Simulation summary

zinc-blende beryllium sulfide (F4̄3m, no. 216), +3% uniaxial strain along [111] by PET-OMAD-S (machine-learned potential) => mean atomic volume 14 Å³/atom
Ba2(OH)4·3H2O (Pm) by r²SCAN+rVV10 => mean atomic volume 10 Å³/atom
Ni₄ScZrSi₄ (Cmmm, no. 65) by GGA-PBEsol => mean atomic volume 13 Å³/atom
CdCl₂ (cadmium chloride) (R3̄m, no. 166) by rev-vdW-DF2 => mean atomic volume 25 Å³/atom; vs lab value: volume = 24.94 Å³/atom (diffraction)
Sr₃Li₄Ge₂Sb₂ (Immm, no. 71) by r²SCAN+rVV10 => mean atomic volume 24 Å³/atom
AgRb₃O (Pm3̄m, no. 221) by r²SCAN => mean atomic volume 35 Å³/atom
In₂Au₃PtDy₂ (P4̄m2, no. 115) by GGA-PBE => mean atomic volume 21 Å³/atom
CeCoSi (Pnma) by r²SCAN => mean atomic volume 17 Å³/atom
Ti2CGa MAX phase (P63/mmc) by LDA => mean atomic volume 13 Å³/atom
Nb₂TiC₃ (P3̄m1, no. 164) by GGA-PBE => mean atomic volume 11 Å³/atom
Pb₂CdTe₃ (P3̄m1, no. 164) by r²SCAN => mean atomic volume 33 Å³/atom
Mg₂Lu (P4/nmm, no. 129) by r²SCAN => mean atomic volume 25 Å³/atom